Ga₄Co (Im3̄m), (100) surface plane, outermost layer 4 Ga, subsurface Co and, on the other side, outermost layer Co, subsurface 4 Ga | r2SCAN meta-GGA | mean specific surface energy 1.08 J m⁻² | half the trace of the mean surface stress tensor (tensile positive) 0.2 N/m
OsSr₃N₃ (P6₃/m) | r2SCAN meta-GGA | E_f -0.74 eV atom⁻¹
NiAl (C2/m) | DFT (PBEsol) | cell volume per atom 12.6 Å3/atom; vs measured: NiAl (Pm-3m): volume = 11.96 Å³/atom (diffraction)
rhombohedral RbSmSe₂(101̄4) covered by orthorhombic ZrSi(111) | r²SCAN+rVV10 | minimum distance across the interface d_min 2.79 angstrom | interface dipole potential 0.885 eV
TaTiGe (I4/mmm), (001) surface plane, 14.1 Å film | MGGAC | workfunction 3.67 eV
Co₂AgCs₃Br₈ (P3̄m1) | r²SCAN+U+rVV10 | cell volume per atom 34.9 Å3/atom
NbMg (C2/m), no spin | r2SCAN meta-GGA | cell volume per atom 20.3 Å3/atom
Al₂SrSe₄ (Cccm) | diffusion Monte Carlo on cohesion (with LDA's fixed nodes) | DMC cohesive energy 4.23 eV atom⁻¹
Ti₂Ge (I4/mcm) | TM | E_f -0.69 eV atom⁻¹
C₉H₁₅N₃O₆S (P1̄) | r²SCAN+rVV10 | E_f -0.53 eV atom⁻¹
VTaO₄ (C2/m) | r²SCAN+U | computed energy gap 1.62 eV
Cu₂NaK₂Cl₆ (C2/m) | r²SCAN+U+rVV10 | Js 0.041 T | electron spin polarisation at εF -100 %